DFT results

ZrV2 (I41/amd) by DFT (r2SCAN) => atomic volume 17.3 Å3/atom; vs lab value: ZrV2 (Fd-3m): volume 17.01 Å³/atom (diffraction)
quadruple perovskite NdCu3Fe4O12 by r2SCAN+U => atomic volume 10.2 Å3/atom; vs lab value: volume 10.06 Å³/atom (100 K, diffraction)